Calculations on PbBi2MgO8 (P-1) with r²SCAN, harmonic yield an upper edge divided by lower edge of the lowest-frequency gap in the r2SCAN phonon spectrum (set to 1 without a gap) of 1.06, a zero-point energy (ZPE) calculated with r2SCAN of 61.0 meV per atom and a phonon entropy at 298 K calculated with r2SCAN of 260 J/(mol K).
With r²SCAN, harmonic, we obtain for NbPdTi2 (Fm-3m, No. 225) an upper edge divided by lower edge of the lowest-frequency gap in the r2SCAN phonon spectrum (set to 1 without a gap) of 1, a zero-point energy (ZPE) calculated with r2SCAN of 31.4 meV per atom and a phonon entropy at 298 K calculated with r2SCAN of 127.6 J/(mol K).
With r²SCAN+rVV10, harmonic, we obtain for HfPtSn (F-43m, No. 216) (element: Pt) an upper edge divided by lower edge of the lowest-frequency gap in the r2SCAN phonon spectrum (set to 1 without a gap) of 1.08, a zero-point energy (ZPE) calculated with r2SCAN of 25.8 meV per atom, a phonon entropy at 298 K calculated with r2SCAN of 110.4 J/(mol K), a mean vibration frequency of platinum atoms with the r²SCAN meta-GGA of 128 cm-1, an average force constant of the Pt atoms from the r2SCAN meta-GGA of 207 N/m and an RMS displacement of Pt along one axis at 0 K (r2SCAN) of 0.0279 Å.
With r²SCAN, harmonic, we obtain for BaP2Pd2 (I4/mmm, No. 139) (element: Pd) an upper edge divided by lower edge of the lowest-frequency gap in the r2SCAN phonon spectrum (set to 1 without a gap) of 1.05, a zero-point energy (ZPE) calculated with r2SCAN of 25.9 meV per atom, a phonon entropy at 298 K calculated with r2SCAN of 204.5 J/(mol K), a mean vibration frequency of palladium atoms with the r²SCAN meta-GGA of 67 cm-1, an average force constant of the Pd atoms from the r2SCAN meta-GGA of 35 N/m and an RMS displacement of Pd along one axis at 0 K (r2SCAN) of 0.0542 Å.
With r²SCAN, harmonic, we obtain for Ta2V3Si3 (I4cm) an upper edge divided by lower edge of the lowest-frequency gap in the r2SCAN phonon spectrum (set to 1 without a gap) of 1.14, a zero-point energy (ZPE) calculated with r2SCAN of 50.4 meV per atom and a phonon entropy at 298 K calculated with r2SCAN of 184.8 J/(mol K).
Calculations on dysprosium vanadate (DyVO4) (I41/amd, No. 141) with r²SCAN, harmonic yield an upper edge divided by lower edge of the lowest-frequency gap in the r2SCAN phonon spectrum (set to 1 without a gap) of 1.51, a zero-point energy (ZPE) calculated with r2SCAN of 71.7 meV per atom and a phonon entropy at 298 K calculated with r2SCAN of 120.6 J/(mol K). Experimentally, DyVO4 (I41/amd) has a standard entropy of 148.3 J/(mol K) (298.15 K, adiabatic calorimetry).
With r²SCAN, harmonic, we obtain for Pt3Th (Pm-3m, No. 221) an upper edge divided by lower edge of the lowest-frequency gap in the r2SCAN phonon spectrum (set to 1 without a gap) of 1, a zero-point energy (ZPE) calculated with r2SCAN of 18.5 meV per atom and a phonon entropy at 298 K calculated with r2SCAN of 178.8 J/(mol K).
Calculations on B2Ru5SiZr2 (P4/mbm, No. 127) with r²SCAN, harmonic yield an upper edge divided by lower edge of the lowest-frequency gap in the r2SCAN phonon spectrum (set to 1 without a gap) of 1.32, a zero-point energy (ZPE) calculated with r2SCAN of 48.8 meV per atom and a phonon entropy at 298 K calculated with r2SCAN of 245 J/(mol K).
Calculations on Cs6GaSb4Tl (P21/m, No. 11) with r²SCAN, harmonic yield an upper edge divided by lower edge of the lowest-frequency gap in the r2SCAN phonon spectrum (set to 1 without a gap) of 1.28, a zero-point energy (ZPE) calculated with r2SCAN of 12.3 meV per atom and a phonon entropy at 298 K calculated with r2SCAN of 706 J/(mol K).
With r²SCAN, harmonic, we obtain for Fe2Ir2SiTi2Zn (R-3m, No. 166) (element: Zn) an upper edge divided by lower edge of the lowest-frequency gap in the r2SCAN phonon spectrum (set to 1 without a gap) of 1.09, a zero-point energy (ZPE) calculated with r2SCAN of 42.7 meV per atom, a phonon entropy at 298 K calculated with r2SCAN of 204.8 J/(mol K), a mean vibration frequency of zinc atoms with the r²SCAN meta-GGA of 206 cm-1, an average force constant of the Zn atoms from the r2SCAN meta-GGA of 174 N/m and an RMS displacement of Zn along one axis at 0 K (r2SCAN) of 0.0373 Å.
Calculations on CoAl3O6 (Pc) with r²SCAN, harmonic yield an upper edge divided by lower edge of the lowest-frequency gap in the r2SCAN phonon spectrum (set to 1 without a gap) of 1, a zero-point energy (ZPE) calculated with r2SCAN of 91.8 meV per atom and a phonon entropy at 298 K calculated with r2SCAN of 105 J/(mol K).
With r²SCAN, harmonic, we obtain for Li2MgNiO4 (P2/c, No. 13) an upper edge divided by lower edge of the lowest-frequency gap in the r2SCAN phonon spectrum (set to 1 without a gap) of 1, a zero-point energy (ZPE) calculated with r2SCAN of 77.2 meV per atom, a phonon entropy at 298 K calculated with r2SCAN of 107.2 J/(mol K) and a C_V per unit volume at 298 K (r²SCAN, harmonic) of 3.53 MJ/(m³·K).
Calculations on GeV8W (P2/m, No. 10) with r²SCAN, harmonic yield an upper edge divided by lower edge of the lowest-frequency gap in the r2SCAN phonon spectrum (set to 1 without a gap) of 1, a zero-point energy (ZPE) calculated with r2SCAN of 38.7 meV per atom and a phonon entropy at 298 K calculated with r2SCAN of 276 J/(mol K).
With r²SCAN, harmonic, we obtain for AlBeO6ScTi (Pna21, No. 33) an upper edge divided by lower edge of the lowest-frequency gap in the r2SCAN phonon spectrum (set to 1 without a gap) of 1, a zero-point energy (ZPE) calculated with r2SCAN of 85.0 meV per atom and a phonon entropy at 298 K calculated with r2SCAN of 128 J/(mol K).
With r²SCAN, harmonic, we obtain for Ge6HgIn14S28 (P-1, No. 2) an upper edge divided by lower edge of the lowest-frequency gap in the r2SCAN phonon spectrum (set to 1 without a gap) of 1, a zero-point energy (ZPE) calculated with r2SCAN of 32.3 meV per atom and a phonon entropy at 298 K calculated with r2SCAN of 1725 J/(mol K).
Calculations on YZrPd6 (Fm-3m) with r²SCAN, harmonic yield an upper edge divided by lower edge of the lowest-frequency gap in the r2SCAN phonon spectrum (set to 1 without a gap) of 1, a zero-point energy (ZPE) calculated with r2SCAN of 25.8 meV per atom and a phonon entropy at 298 K calculated with r2SCAN of 292.0 J/(mol K).